rutile TiO2: theory against experiment

Poisson's ratio
- measured: 0.28 (rutile)
- calculated, DFT-r2SCAN: 0.282
- calculated, HSE06+D3: 0.287
- calculated, MACE-MPA-0 (machine-learned potential): 0.278
- calculated, DFT-PBEsol: 0.289
- calculated, PBE0: 0.277
- calculated, DFT-HSE06: 0.276
- calculated, rigid-ion Morse (force field): 0.257
- calculated, RPBE: 0.264
- calculated, SevenNet-l3i5 (machine-learned potential): 0.299
- calculated, optB86b-vdW: 0.289
- calculated, DFT-PBE: 0.276
- calculated, PET-MAD-S 1.6 (machine-learned potential): 0.27
- calculated, DFT (LDA): 0.302
- calculated, optB88-vdW: 0.286

Volume
- measured: 10.38 Å³/atom (diffraction)
- measured: 10.41 Å³/atom (diffraction)
- measured: 10.40 Å³/atom (diffraction)
- calculated, DFT-HSE06: 10.3 Å³/atom
- calculated, SCAN: 10.39 Å³/atom
- calculated, PET-OMAD-S+D3(BJ) (machine-learned potential): 10.16 Å³/atom
- calculated, PBE0: 10.29 Å³/atom
- calculated, r2SCAN0: 10.18 Å³/atom
- calculated, Buckingham (force field): 10.12 Å³/atom
- calculated, GFN1-xTB (tight binding): 9.263 Å³/atom
- calculated, DFT-r2SCAN: 10.4 Å³/atom
- calculated, PBE+U+D3(BJ): 10.56 Å³/atom
- calculated, HISS: 10.17 Å³/atom
- calculated, DFT-PBEsol: 10.35 Å³/atom
- calculated, PET-OMATPES (a learned potential that was trained on r2SCAN), at its own relaxed structure and not DFT's: 10.45 Å³/atom
- calculated, vdW-DF-C09: 10.38 Å³/atom
- calculated, PET-OMat-S (machine-learned potential): 10.7 Å³/atom

Band gap
- measured: 3.0 eV (rutile, direct)
- measured: 3.06 eV (rutile)
- calculated, DFT-HSE06: 3.38 eV
- calculated, DFT-PBEsol: 1.83 eV
- calculated, GW (G0W0@LDA): 3.19 eV
- calculated, GW (G0W0@HSE06): 3.58 eV
- calculated, HSE12s: 3.79 eV
- calculated, GW (G0W0@r2SCAN): 3.38 eV
- calculated, DFT-r2SCAN: 2.21 eV
- calculated, GW (G0W0@PBE): 3.13 eV
- calculated, mBJ: 2.69 eV
- calculated, DFT-PBE: 1.86 eV
- calculated, PBE0: 4.08 eV
- calculated, LDA (VWN): 1.80 eV
- calculated, GW (G0W0@PBEsol): 3.22 eV
- calculated, r2SCAN-L: 1.93 eV

Density
- measured: 4.25 g/cm³ (rutile, synthetic)
- calculated, r2SCAN+rVV10: 4.28 g/cm³
- calculated, DFT (LDA): 4.375 g/cm³
- calculated, DFT-PBEsol: 4.271 g/cm³
- calculated, r2SCANh: 4.29 g/cm³
- calculated, r2SCAN+U+rVV10: 4.26 g/cm³
- calculated, r2SCAN+U: 4.23 g/cm³
- calculated, HSE06+D3: 4.38 g/cm³
- calculated, DFT-r2SCAN: 4.25 g/cm³
- calculated, DFT-PBE: 4.139 g/cm³
- calculated, DFT-HSE06: 4.29 g/cm³
- calculated, vdW-DF3-opt2: 4.23 g/cm³

Formation energy
- measured: -218 kcal/mol, or -3.151 eV/atom (formation enthalpy, rutile, 298 K)
- calculated, optB86b-vdW: -3.228 eV/atom
- calculated, DFT (LDA): -3.398 eV/atom
- calculated, RPA@r2SCAN: -3.186 eV/atom
- calculated, PBE+D3(BJ): -3.053 eV/atom
- calculated, BLYP: -3.151 eV/atom
- calculated, DFT-r2SCAN: -3.318 eV/atom
- calculated, revPBE: -2.848 eV/atom
- calculated, optB88-vdW: -3.318 eV/atom
- calculated, HSE06+D3: -3.187 eV/atom
- calculated, SevenNet-0 (machine-learned potential): -3.059 eV/atom
- calculated, SevenNet-l3i5+D3(BJ) (machine-learned potential): -3.053 eV/atom
- calculated, DFT-HSE06: -3.18 eV/atom
- calculated, rSCAN: -3.379 eV/atom
- calculated, r2SCAN+D4: -3.371 eV/atom

Lattice constant a
- measured: 4.594 Å (diffraction)
- calculated, DFT-PBE: 4.647 Å
- calculated, vdW-DF2: 4.699 Å
- calculated, PBE0: 4.579 Å
- calculated, DFT (LDA): 4.553 Å
- calculated, BLYP: 4.685 Å
- calculated, DFT-r2SCAN: 4.597 Å
- calculated, DFT-HSE06: 4.581 Å
- calculated, BEEF-vdW: 4.654 Å
- calculated, r2SCAN+D3: 4.582 Å
- calculated, DFT-PBEsol: 4.594 Å
- calculated, PBE+D3: 4.608 Å
- calculated, vdW-DF-cx: 4.598 Å
- calculated, rev-vdW-DF2: 4.614 Å
- calculated, HSEsol: 4.547 Å